tetragonal CuPS3 (P42/mnm, tetragonal), uniaxial [001] strain of +3.6%; DD-r2SCANH; calculated smallest direct gap: 2.482 eV [experimental value: unstrained CuPS3 (P42/mnm): band gap = 2.2 eV (298 K, UV-vis diffuse reflectance)]
rhombohedral CsIn4I5 (cesium indium iodide) (R-3m, rhombohedral); vdW-DF3-opt2; calculated smallest direct gap: 1.676 eV
hexagonal MgCN2 (P63/mmc, hexagonal), P = 3 GPa; HSE06; calculated smallest direct gap: 5.360 eV
monoclinic C18H8N4O2 (C2/m, monoclinic); vdW-DF-cx; calculated smallest direct gap: 1.466 eV
SiC2N4 (Pn-3m), +3.6% biaxial strain in the (111) plane, other dimensions held; r2SCAN+rVV10; calculated smallest direct gap: 4.643 eV
trigonal LaYCN2O2 (P3m1, trigonal), P = 15 GPa; rSCAN; calculated smallest direct gap: 4.475 eV
orthorhombic ordered Sn0.25Si0.25Ge0.5 (Pmm2, orthorhombic), uniaxial [100] strain of -0.8%; HSE06 (remark: doubtful: the gap is so narrow that the bands may be crossed or inverted); calculated smallest direct gap: 0.494 eV
Rb2HfBr4I2 (C2/m); CAM-B3LYP; calculated smallest direct gap: 6.920 eV
C6N6Se3 (P21), at 2 GPa; PBE0; calculated smallest direct gap: 2.061 eV
orthorhombic RbMgAuTe2 (rubidium magnesium gold telluride) (Cmme, orthorhombic); HSE06; calculated smallest direct gap: 3.073 eV
monoclinic Ba2HgO2Br2 (C2/m, monoclinic), +2.4% axial strain along [001] at fixed cross-section; r2SCAN+D4; calculated smallest direct gap: 4.272 eV
In2AlGaB2As6 (P1), on the lattice of In2AlGaB2P6; HSE06; calculated smallest direct gap: 1.084 eV